Simulation summary

Calculations on ZnRu₅V₄ in P4/mmm, tetragonal with r2SCAN yield a heat of formation of -0.35 eV per atom.
Calculations on CrGeSe₄ in C2/m, monoclinic with r²SCAN+rVV10 yield a heat of formation of -0.41 eV per atom.
With r2SCAN, we obtain for Al₃V₄Zr₂N₃ in C2/c, monoclinic a heat of formation of -1.08 eV per atom.
Calculations on molybdic oxide in P4/nmm, tetragonal with r2SCAN yield a heat of formation of -2.04 eV per atom. In the lab, MoO3 (Pnma) shows a formation enthalpy of -180 kcal/mol.
With r²SCAN+U, we obtain for O3-nickel(IV) oxide a heat of formation of -0.69 eV per atom.
With PET-OMAD-S (machine-learned potential), we obtain for Ga₃AsBi₂ in P4/mmm, tetragonal a heat of formation of 0.09 eV per atom.
With PBEsol+SOC, we obtain for Mo₃Ti in Fm-3m, cubic a heat of formation of -0.12 eV per atom.
With r²SCAN+rVV10, we obtain for K8Sb2Se in Immm a heat of formation of -0.74 eV per atom.
With r²SCAN+rVV10, we obtain for CuAg₂SiTe₄ in I-4, tetragonal a heat of formation of -0.07 eV per atom.
With r²SCAN+U, we obtain for OsNiO₄ in I4₁md, tetragonal a heat of formation of -1.21 eV per atom.
Calculations on Zn₅La in P6/mmm, hexagonal with r2SCAN yield a heat of formation of -0.35 eV per atom. When it is measured, the formation enthalpy is -188 kJ/mol (at 298 K, by solution calorimetry in tin).
Calculations on HgPb₃S₂Te₂ in P3m1, trigonal with LAK (remark: doubtful: it includes the strain energy of another functional's geometry) yield a heat of formation of -0.37 eV per atom.
Calculations on Cd₃Te₂Cl₂ in I2₁3, cubic with mBEEF yield a heat of formation of -0.80 eV per atom.
Calculations on CoV₂C in R3m, rhombohedral with r2SCAN yield a heat of formation of -0.28 eV per atom.
With r²SCAN+rVV10, we obtain for C₁₀H₂₄GaN₃ in P-1, triclinic a heat of formation of -0.11 eV per atom.
With r2SCAN, we obtain for TiGe in Cmcm a heat of formation of -0.63 eV per atom.